compound & symmetry & system & lab value & method & remark & result \\
\hline
R3m RbIO3(11-20) on I-42d CuGaSe2(110), fit 2 & - & - & - & r2SCAN+rVV10 & - & work of separation 0.501 J/m²; shortest distance across 1.96 Å; interface dipole -1.15 eV \\
Na2Pd(OH)6 & P-3 & - & - & r2SCAN+rVV10 & - & field gradient Vzz (Na) 0.77 ×10²¹ V/m²; field gradient's asymmetry (Na) 0.00; quadrupole coupling size (Na) 1.94 MHz; highest NQR line (Na) 0.969 MHz; field gradient Vzz (O) -13.1 ×10²¹ V/m²; field gradient's asymmetry (O) 0.65 \\
Ca3FeNb2O9 & P-3m1 & - & - & DFT (PBEsol) & - & lowest optical phonon at the zone centre (negative if imaginary) -182.3 cm⁻¹ \\
Pr-Rh-Sn compound PrRhSn & P$\bar{6}$2m & - & - & r2SCAN meta-GGA & - & field gradient Vzz (Sn) -8.45 ×10²¹ V/m²; field gradient's asymmetry (Sn) 0.79 \\
Y$_{5}$Ge$_{0.75}$In$_{2.25}$ & P6$_{3}$/mcm & chemically disordered alloy & - & r2SCAN meta-GGA & - & formation energy -0.63 eV/atom \\
NbGa$_{3}$ (101) (I4/mmm)/Bi$_{2}$Se$_{3}$ (0001) (R$\bar{3}$m) interface & - & - & - & r2SCAN+rVV10 & this method failed a lab check: work of separation & work of separation 1.10 J/m² \\
Sr-La-Cd compound Sr$_{3}$LaCd$_{4}$ & P4/mmm & - & - & r2SCAN meta-GGA & - & plasma frequency 3.57 eV; rms Fermi velocity 4.69 ×10⁵ m/s; resistivity times mean free path 19.7 ×10⁻¹⁶ Ω m²; lowest plasma frequency 2.68 eV; highest plasma frequency 3.94 eV; resistivity times mean free path along best axis 16.8 ×10⁻¹⁶ Ω m² \\
manganese vanadium chloride Mn$_{2}$VCl$_{6}$ & C2/m & - & - & r2SCAN+U+rVV10 & - & electron mass within layers 1.5 m_e; electron density of states mass 4.9 m_e; effective density of conduction states at 300 K 2.8e+20 per cm³; distance to the next conduction band of its spin 0.21 eV; hole mass 9.1 m_e; hole mass within layers 6.1 m_e \\
Ag6TaNbS8 & P-4m2 & neutral Ag vacancy (site 3 of 3), 32-atom cell, from the pure elements & - & HSE06 hybrid DFT & doubtful: it includes the strain energy of another functional's geometry & formation energy 1.61 eV \\
Y-Ni-Al compound Y$_{3}$NiAl$_{2}$ & Pnma & - & - & r2SCAN meta-GGA & - & magnetisation 0.051 T; spin polarisation at Fermi level 7 % \\
Pb3Sn2SSe4 & I4/mmm & (100) surface, 4.2 Å film & - & HSE06 hybrid DFT & - & calculated smallest direct gap 2.055 eV \\
Sc$_{6}$SeS$_{5}$ & P$\bar{3}$m1 & - & - & anisotropic Eliashberg theory in r2SCAN & - & superconducting temperature by anisotropic Eliashberg theory in r2SCAN 3.7 K \\
Ti$_{3}$C$_{2}$Cl$_{2}$ contact to single-layer Bi$_{2}$Se$_{3}$ & - & - & - & r2SCAN+rVV10 with HSE06 band edges & this method failed a lab check: a barrier's change between two contacts, against spectra & hole barrier 1.546 eV \\
Li$_{5}$CmO$_{5}$ & C2/m & - & - & r2SCAN meta-GGA & - & states at the Fermi level 0.28 per eV per atom \\
ordered Cd$_{0.8}$Zn$_{0.2}$Te & R3m & Sm$_{Cd}$ defect, under growth conditions most conducive to the defect, on the 3a site at (0, 0, 0) & - & r2SCAN+rVV10 with HSE06 band edges & - & formation energy with Fermi level at valence band top (charge +1) 0.28 eV; formation energy with Fermi level at valence band top (charge 0) 1.84 eV; formation energy with Fermi level at valence band top (charge -1) 3.96 eV \\
ordered Zr$_{0.5}$Ti$_{0.5}$In & P4/mmm & - & - & r2SCAN meta-GGA & - & site moments (Zr) -0.10 μB; site moments (Ti) 1.03 μB \\
SiO$_{2}$ (100) (I$\bar{4}$2d)/CaMgC$_{2}$O$_{6}$ (10$\bar{1}$4) (R$\bar{3}$) interface & - & - & - & r2SCAN+rVV10 & - & shortest distance across 1.69 Å \\
TlGeI$_{3}$ & R$\bar{3}$ & - & - & r2SCAN meta-GGA & - & elastic constant C44 4.20 GPa \\
PbGeBr$_{4}$ & P2/m & - & - & optB88-vdW & doubtful: it includes the strain energy of another functional's geometry & energy relative to the C2 structure -0.500 meV/atom \\
Ca3Mg2In & P4/mmm & - & - & r2SCAN meta-GGA & - & formation energy -0.26 eV/atom \\
a-Ca$_{0.6}$Ti$_{0.4}$O$_{1.4}$/4H-SiC & - & - & - & r2SCAN with hybrid band edges & a learned potential made the glass; this method failed a lab check: barrier for electrons & electron barrier -0.135 eV \\
CrFeB & Pnma & - & - & r2SCAN meta-GGA & - & net magnetic moment 0.95 μB/atom \\
TiCd & P4/nmm & - & - & DFT (PBEsol) & - & density 7.32 g/cm³; energy above competing phases -9 meV/atom; states at Fermi level 0.61 per eV per atom \\
barium gold antimonide BaAu$_{3}$Sb & Cmcm & 121Sb Mössbauer parameters & - & r2SCAN+rVV10 & - & isomer shift against InSb (Sb) 0.14 mm/s; quadrupole coupling (Sb) 0.99 mm/s; field gradient Vzz (Sb) -2.25 ×10²¹ V/m²; field gradient's asymmetry (Sb) 0.70 \\
CuPt-ordered InAlP2 & R3m & at 1 GPa & Al0.5In0.5P (alloy, F-43m): smallest direct gap = 2.69 eV (film, 5 K) & HSE06 hybrid DFT & - & calculated band gap 2.03 eV \\
Mo-Cu-Al compound Mo$_{2}$CuAl & P4/mmm & using the Ti$_{2}$CuAl cell parameters & - & PET-OMat-S (machine-learned potential) & - & lowest optical phonon at the zone centre (negative if imaginary) 87.45 cm⁻¹ \\
zinc beryllium telluride ZnBeTe$_{2}$ & Pmn2$_{1}$ & Al$_{Zn}$ defect & - & r2SCAN+rVV10 with HSE06 band edges & - & zero phonon line (hole capture at charge -1) 1.64 eV; relaxation energy (hole capture at charge -1) 0.64 eV; emission peak if radiative (hole capture at charge -1) 1.00 eV; emission width at 300 K (hole capture at charge -1) 0.44 eV \\
Co21Ga2B6 & Fm-3m & - & - & r2SCAN meta-GGA & metallic, and in good metals electrons carry most of the heat & bulk over shear modulus 2.70; longitudinal sound speed 6.46 km/s; transverse sound speed 3.22 km/s; mean sound speed 3.61 km/s; Debye temperature 504 K; minimum lattice thermal conductivity 1.6 W/(m K) \\
thallium indium tungsten oxide TlInW$_{2}$O$_{8}$ & P$\bar{3}$m1 & - & - & HSE06 hybrid DFT & - & calculated least direct gap 5.80 eV; calculated band gap with spin-orbit coupling 5.66 eV \\
Ag2SnSe2 & C2/c & - & - & r2SCAN+rVV10 & - & states at the Fermi level per eV per atom of its element (Ag 4d) 0.003; states at the Fermi level per eV per atom of its element (Sn 5s) 0.017; states at the Fermi level per eV per atom of its element (Sn 5p) 0.025; states at the Fermi level per eV per atom of its element (Se 4p) 0.025 \\
Sc8NiGa2 & C2/m & - & - & r2SCAN meta-GGA & - & states at the Fermi level per eV per atom of its element (Sc 3d) 0.91; states at the Fermi level per eV per atom of its element (Ni 3d) 0.32; states at the Fermi level per eV per atom of its element (Ga 4s) 0.008; states at the Fermi level per eV per atom of its element (Ga 4p) 0.20 \\
silver tantalum chloride AgTaCl$_{6}$ & R$\bar{3}$ & under biaxial strain of +0.75% in the (0001) plane & - & PBEsol+SOC & - & calculated band gap 1.97 eV \\